Calculated properties

Within r²SCAN+D3(BJ), a 2D sheet of Hf2TiSe6 [C2/m, #12] (1 ML) is found to have a cleavage energy Ecl of 0.35 J m⁻².
Within GGA-PBEsol, ferroelectric orthorhombic HfO2 (uniaxial ε_[100] = +2%, ε⊥ = 0) is found to have a mean nearest-neighbor separation of 2.057 angstrom, a minimum first-shell distance around Hf of 2.030 angstrom and a longest Hf–neighbour distance in the first coordination sphere of 2.271 angstrom.
B1 ScN was studied in GGA-PBEsol, where its K0 equals 214 GPa. In the lab, it shows a bulk modulus of 221 GPa (powder, synchrotron XRD in a diamond anvil cell to 53.9 GPa).
Within r²SCAN+rVV10, Cs3RhClF5 [P21/m] is found to have a volume of 22.6 Å3/atom.
Within PBEsol+DMFT at 600 K with U = 6.9 eV and a fixed double counting, CaNi5 [P6/mmm] (u: 6.9, double counting: fixed, kelvin: 600) is found to have a percentage of magnetic-ion-derived states at the poorer edge of the DMFT gap Eg, reported as 0 if Eg is zero or set by a wide band of 0.0 %.
Within linear response in PBEsol, LiSn [P4/mmm, #123] is found to have a λ of 0.56.
Within the study of doping limits (r²SCAN+rVV10, against HSE06's band edges), rock-salt BaSe [Fm-3m] is found to have a p-type pinning level E_pin − E_VBM of -0.48 eV, an n-type Fermi-level pinning position below the conduction band edge of -1.68 eV and a larger of the n-type and p-type doping limits of -0.48 eV.
Within HSE, Li2MnH4 [Fd-3m, #227] is found to have a calculated minimum direct band gap of 4.11 eV.